First-principles data

Calculations on the Ga_Si defect in HfWSi [Pnma] (1 in every 8 substituted) with r2SCAN meta-GGA yield a lattice constant a of 6.924 Å, a lattice constant b of 3.498 Å, a lattice constant c of 8.193 Å, a mean distance from the doped site to its 9 nearest neighbours of 2.710 Å and a change in volume per atom of 0.568 %.

Experimentally, EuTe (Fm-3m) has a = 6.6 Å (NaCl type, 298 K). Calculations on rock-salt EuTe [Fm-3m] with revPBE+D3 yield a lattice constant a of 6.401 Å.

Calculations on KZn4As3 [P4/mmm] with HSE06 hybrid DFT yield a lattice constant a of 4.162 Å, a lattice constant c of 10.28 Å, a density of 4.899 g/cm³ and a mean distance to the nearest neighbour of 2.660 Å.

When WOCl4 (I4) is measured, a = 8.463, c = 3.989 Å (tetragonal, X-ray powder diffraction). Calculations on tungsten tetrachloride oxide [I4] with HSE06 hybrid DFT yield a lattice constant a of 9.574 Å.

Experimentally, unstrained CV2 (Mo2C type, P-3m1) has a density of 5.75 g/cm³ (x-ray). Experimentally, unstrained CV2 (Mo2C type, pseudohexagonal, P-3m1) has a = 2.906, c = 4.597 Å. With r2SCAN meta-GGA, we obtain for CV₂ [P3̄m1] (-1% (112̄0) biaxial strain) a lattice constant a of 2.860 Å, a lattice constant c of 4.456 Å, a density of 5.947 g/cm³, a mean distance to the nearest neighbour of 2.001 Å, a shortest distance from C to its first shell of neighbours of 2.001 Å and a longest distance from C to its first shell of neighbours of 2.016 Å.

Calculations on ordered Mg₀.₄Hg₀.₄Zn₀.₂Te [R3m] with r2SCAN meta-GGA yield a lattice constant a of 4.560 Å, a lattice constant c of 55.63 Å, a density of 5.734 g/cm³ and a mean distance to the nearest neighbour of 2.761 Å.

Calculations on Hf₃In₂ [R3̄m] with r2SCAN meta-GGA yield a lattice constant a of 4.944 Å, a lattice constant c of 15.30 Å, a density of 11.77 g/cm³, a mean distance to the nearest neighbour of 2.962 Å, a shortest distance from In to its first shell of neighbours of 2.887 Å and a longest distance from In to its first shell of neighbours of 3.612 Å.

Calculations on BaPtWO6 [P312] with r2SCAN meta-GGA yield a lattice constant a of 5.294 Å, a lattice constant c of 5.704 Å, a density of 7.345 g/cm³ and a mean distance to the nearest neighbour of 2.022 Å.

Calculations on Co₂PtPdSi₂ [P4̄m2] with r2SCAN meta-GGA yield a lattice constant a of 3.863 Å, a lattice constant c of 5.467 Å, a density of 9.682 g/cm³, a mean distance to the nearest neighbour of 2.365 Å and a mean distance from Pt to its 4 nearest neighbours of 2.363 Å.

With HSE06 hybrid DFT, we obtain for the Cr_V defect (site 3 of 3) in V₃SnO₈ [P1] (1 in every 9 substituted) a lattice constant a of 3.789 Å, a lattice constant b of 6.387 Å, a lattice constant c of 6.558 Å, a mean distance from the doped site to its 5 nearest neighbours of 1.984 Å and a change in volume per atom of 0.088 %.

With r2SCAN meta-GGA, we obtain for Mg2HfZr3In6 [I4mm] a lattice constant a of 4.456 Å, a lattice constant c of 26.58 Å, a density of 7.487 g/cm³, a mean distance to the nearest neighbour of 3.130 Å, a shortest distance from Mg to its first shell of neighbours of 3.151 Å and a longest distance from Mg to its first shell of neighbours of 3.161 Å.

Calculations on Ta3W [Pm-3n] with r2SCAN meta-GGA yield a lattice constant a of 5.219 Å, a density of 16.98 g/cm³ and a mean distance to the nearest neighbour of 2.686 Å.

In the lab, CuRh2S4 (Fd-3m) shows a = 9.79 Å (cubic spinel, ceramic, X-ray diffraction). With DFT (PBE), we obtain for spinel CuRh2S4 [Fd-3m] a lattice constant a of 9.865 Å.

When KTaO3 (Pm-3m) is measured, a = 3.98 Å (cubic). Calculations on potassium metatantalate [Pm3̄m] with revPBE+D3 yield a lattice constant a of 4.007 Å.

Calculations on CsVCl₆ [F4̄3m] with r2SCAN meta-GGA yield a lattice constant a of 10.16 Å, a density of 2.514 g/cm³ and a mean distance to the nearest neighbour of 2.433 Å.

With r2SCAN meta-GGA, we obtain for O substituting for N (site 2 of 2) in TaCrN [P31m] (1 in 9) a lattice constant a of 5.092 Å, a lattice constant c of 4.597 Å, a mean distance from the doped site to its 6 nearest neighbours of 2.124 Å and a change in volume per atom of 0.143 %.

With DFT (PBEsol), we obtain for Mn₄FeNi₅ [C2/m] a lattice constant a of 11.90 Å, a lattice constant b of 4.084 Å, a lattice constant c of 4.950 Å, a density of 8.109 g/cm³, a mean distance to the nearest neighbour of 2.459 Å and a β of the conventional cell of 104.3 °.

With r2SCAN meta-GGA, we obtain for LaY₂Co₂B₂O₃ [I4/mmm] a lattice constant a of 3.524 Å, a lattice constant c of 20.29 Å, a density of 6.645 g/cm³, a mean distance to the nearest neighbour of 2.069 Å, a shortest distance from Y to its first shell of neighbours of 2.532 Å and a longest distance from Y to its first shell of neighbours of 2.844 Å.

Calculations on Al₆N₅As [R3] (-1% (0001) biaxial strain) with HSE06 hybrid DFT yield a lattice constant a of 5.573 Å, a lattice constant c of 15.74 Å, a density of 3.610 g/cm³, a mean distance to the nearest neighbour of 1.934 Å, a shortest distance from As to its first shell of neighbours of 2.277 Å and a longest distance from As to its first shell of neighbours of 2.278 Å.

Calculations on the Ni_Cu defect (site 2 of 2) in Cu₃Sn [I4/mmm] (1 in every 24 substituted) with r2SCAN meta-GGA yield a lattice constant a of 3.865 Å, a lattice constant c of 7.455 Å, a mean distance from the doped site to its 12 nearest neighbours of 2.689 Å and a change in volume per atom of -0.723 %.

Calculations on the Cd_Mg defect (14-fold site) in Mg₃La₄Ge [P4/mmm] (1 in every 12 substituted) with r2SCAN meta-GGA yield a lattice constant a of 3.987 Å, a lattice constant c of 15.14 Å, a mean distance from the doped site to its 14 nearest neighbours of 3.673 Å and a change in volume per atom of -0.324 %.

Calculations on ordered Hg₀.₂₅Zn₀.₇₅S [P3m1] (+2% (0001) biaxial strain) with r2SCAN meta-GGA yield a lattice constant a of 3.960 Å, a lattice constant c of 12.72 Å, a density of 5.047 g/cm³, a mean distance to the nearest neighbour of 2.363 Å, a shortest distance from S to its first shell of neighbours of 2.321 Å and a longest distance from S to its first shell of neighbours of 2.532 Å.

Calculations on Ta5Ru [C2/m] (-1.5% biaxial strain in the (001) plane) with r2SCAN meta-GGA yield a lattice constant a of 10.18 Å, a lattice constant b of 3.198 Å, a lattice constant c of 6.587 Å, a density of 16.44 g/cm³, a mean distance to the nearest neighbour of 2.770 Å and a shortest distance from Ta to its first shell of neighbours of 2.753 Å.

Calculations on the Sc_Zr defect (site 2 of 3) in Zr₂S₃ [R3̄] (1 in every 16 substituted) with r2SCAN meta-GGA yield a lattice constant a of 6.288 Å, a lattice constant c of 18.53 Å, a mean distance from the doped site to its 6 nearest neighbours of 2.583 Å and a change in volume per atom of 0.232 %.

In experiments on NiPS3 (monoclinic layered, C2/m), a = 5.815, b = 10.087, c = 6.627 Å (powder XRD, on the paper's own axes). Calculations on nickel hexathiohypodiphosphate [C2/m] (under uniaxial strain of +3% in the [100] direction) with r2SCAN+rVV10 yield a lattice constant a of 5.973 Å, a lattice constant b of 9.977 Å, a lattice constant c of 6.623 Å, a density of 3.284 g/cm³, a mean distance to the nearest neighbour of 2.116 Å and a shortest distance from Ni to its first shell of neighbours of 2.439 Å.

Calculations on PtPd2 [P-3m1] with r2SCAN meta-GGA yield a lattice constant a of 2.762 Å, a lattice constant c of 6.808 Å, a density of 15.05 g/cm³, a mean distance to the nearest neighbour of 2.757 Å and a mean distance from Pd to its 12 nearest neighbours of 2.766 Å.

With r2SCAN meta-GGA, we obtain for BaCaBeSb₂ [Cmc2₁] (+1.6% (100) biaxial strain) a lattice constant a of 4.511 Å, a lattice constant b of 18.27 Å, a lattice constant c of 7.476 Å, a density of 4.636 g/cm³, a mean distance to the nearest neighbour of 2.927 Å and a shortest distance from Sb to its first shell of neighbours of 2.646 Å.

As measured, LiMgVO4 (Cmcm) has a = 5.628, b = 8.612, c = 6.238 Å (293 K, diffraction, on the paper's own axes). With PBE0, we obtain for LiMgVO4 [Cmcm] a lattice constant a of 5.628 Å, a lattice constant b of 8.566 Å and a lattice constant c of 6.213 Å.

Experimentally, V3Ir (Pm-3n) has a = 4.79 Å (A15). Calculations on A15 V₃Ir [Pm3̄n] with r2SCAN meta-GGA yield a lattice constant a of 4.765 Å.

With r2SCAN meta-GGA, we obtain for Al₄Se₃S₂ [C2/m] a lattice constant a of 12.44 Å, a lattice constant b of 3.663 Å, a lattice constant c of 9.118 Å, a density of 3.840 g/cm³, a mean distance to the nearest neighbour of 2.494 Å and a β of the conventional cell of 121.6 °.

Calculations on Ba₂LaIrO₆ [C2/m] (+1% (001) biaxial strain) with r2SCAN meta-GGA yield a lattice constant a of 10.59 Å, a lattice constant b of 6.097 Å, a lattice constant c of 6.083 Å, a density of 7.326 g/cm³, a mean distance to the nearest neighbour of 2.173 Å and a shortest distance from O to its first shell of neighbours of 1.975 Å.

Calculations on FeIr₇ [Fm3̄m] with DFT (PBEsol) (remark: not the ground state) yield a lattice constant a of 7.612 Å, a density of 21.10 g/cm³ and a mean distance to the nearest neighbour of 2.691 Å.